Measured properties

[experimental] V (Im-3m, 2 atoms per cell): volume of the conventional unit cell = 27.71 Å³
[experimental] Fe3Pb8F24 (P-1, Z = 1, diffraction): volume of the conventional unit cell = 512.3 Å³
[experimental] HgCl2 (Pnma, 12 atoms per cell, diffraction): volume of the conventional unit cell = 328.4 Å³
[experimental] C9H8 (Aea2, Z = 8, 298 K, diffraction): volume of the conventional unit cell = 1378 Å³
[experimental] VP2O7 (P-1, Z = 2, 293 K, diffraction): volume of the conventional unit cell = 272.2 Å³
[experimental] Na6P4Pb3S16 (R3m, hexagonal axes, Z = 3, 293 K, diffraction): volume of the conventional unit cell = 2023 Å³
[experimental] Ag2MoO4 (H1_1 (spinel type), Fd-3m, 56 atoms per cell, diffraction): volume of the conventional unit cell = 799.2 Å³
[experimental] Na2SiO3 (Cmc21, Z = 4, diffraction): volume of the conventional unit cell = 302 Å³
[experimental] Hg2Ni2F6S (pyrochlore, Fd-3m, Z = 8): volume of the conventional unit cell = 1228 Å³
[experimental] AuMg (CsCl type (B2), Pm-3m, Z = 1): volume of the conventional unit cell = 34.84 Å³
[experimental] LiAsH2O4 (Pna21, 32 atoms per cell, diffraction): volume of the conventional unit cell = 361.8 Å³
[experimental] H6C4S3 (P21/c, 52 atoms per cell, 150 K, diffraction): volume of the conventional unit cell = 640 Å³
[experimental] Na3B5SO8 (P21/c, Z = 4, diffraction): volume of the conventional unit cell = 776.4 Å³
[experimental] Al2NiO4 (Fd-3m, 56 atoms per cell, powder): volume of the conventional unit cell = 521.5 Å³
[experimental] CeNi2 (C15, Fd-3m, Z = 8): volume of the conventional unit cell = 374.5 Å³
[experimental] Yb9Zn4Bi9 (Pbam, 44 atoms per cell, 293 K, diffraction): volume of the conventional unit cell = 1285 Å³